Simulation summary

Q: What does MACE-MPA-0+D3(BJ) (machine-learned potential) give for BiSbSeTe2 (Cm)?
A: The volume is 31.1 Å³ per atom.

Task: estimate the HSE06 hybrid DFT result for ZrAl8C7 (R-3m).
Answer: volume 11.6 Å³ per atom

Task: estimate the r²SCAN+D3(BJ) result for KSbBr4 (C2/m).
Answer: volume 34.7 Å³ per atom

Task: estimate the DFT (PBEsol) result for Mg3Zn5O8 (Pm).
Answer: volume 11.9 Å³ per atom

Q: What does r2SCAN meta-GGA give for MgY2 (P4/mmm)?
A: The volume is 29.8 Å³ per atom.

Task: estimate the HSE06 hybrid DFT result for Ca5Al4Sn (P4/mmm).
Answer: volume 26.2 Å³ per atom

In experiments on unstrained BeO (P42/mnm), the volume is 6.97 Å³/atom (diffraction).
Task: estimate the Tersoff (force field) result for β-BeO (-1.2% biaxial strain parallel to (001)).
Answer: volume 7.8 Å³ per atom

Q: What does r2SCAN meta-GGA give for Y7Ir2Te2 (Imm2) (+1.5% biaxial strain in the (010) plane)?
A: The volume is 27.5 Å³ per atom.

Q: What does HSEsol give for Pb15CdTe16 (Im-3m)?
A: The volume is 33.0 Å³ per atom.

Task: estimate the AM05 result for HfV2N (P4/nmm).
Answer: volume 12.4 Å³ per atom

In experiments on LiZnNbO4 (P4322), the volume is 11.09 Å³/atom (diffraction).
Q: What does r2SCAN meta-GGA give for tetragonal spinel LiZnNbO4 (P4322)?
A: The volume is 11.0 Å³ per atom.

Q: What does Stillinger-Weber (force field) give for Cd6HgS3Te4 (R3m)?
A: The volume is 29.8 Å³ per atom.

Q: What does r²SCAN+rVV10 give for AgS2O6Cl2 (P-1)?
A: The volume is 19.0 Å³ per atom.

Experimentally, Sr2CuWO6 (I4/m) has a volume of 12.32 Å³/atom (diffraction).
Task: estimate the r2SCAN meta-GGA result for double perovskite Sr2CuWO6.
Answer: volume 12.5 Å³ per atom

Q: What does r²SCAN+rVV10 give for TiVWCo (Imm2)?
A: The volume is 13.5 Å³ per atom.

Task: estimate the DFT (PBEsol) result for NaPdAu3C6N6 (P312) (4 GPa).
Answer: volume 14.5 Å³ per atom

Q: What does r2SCAN meta-GGA give for Y3GeSe2 (Immm)?
A: The volume is 24.6 Å³ per atom.

Q: What does EAM (force field) give for Mo2Co5Pt (Amm2) (remark: doubtful: it relaxed to a cell whose proportions differ from the given one's by over 8%)?
A: The volume is 12.7 Å³ per atom.

Task: estimate the r2SCAN meta-GGA result for LaGa3O3 (Pc).
Answer: volume 14.1 Å³ per atom

Q: What does HISS give for Sc6Ag5AuAl6 (P3)?
A: The volume is 18.6 Å³ per atom.

Q: What does DFT (PBEsol) give for Ta5WCN5 (P3m1)?
A: The volume is 10.6 Å³ per atom.

Task: estimate the DFT (PBEsol) result for MgAuGaSe3 (Cm).
Answer: volume 24.8 Å³ per atom

Q: What does HSE06 hybrid DFT give for normal spinel Mg2TiO4 (Fd-3m)?
A: The volume is 10.5 Å³ per atom.

Task: estimate the r²SCAN+rVV10 result for Rb2TlNpSe4 (P2/m).
Answer: volume 31.5 Å³ per atom